| Element | Electron affinity (kJ/mol) |
|---|---|
| palladium | 54 |
| silver | 126 |
| cadmium | unbound |
| indium | 37 |
| tin | 107 |
| antimony | 101 |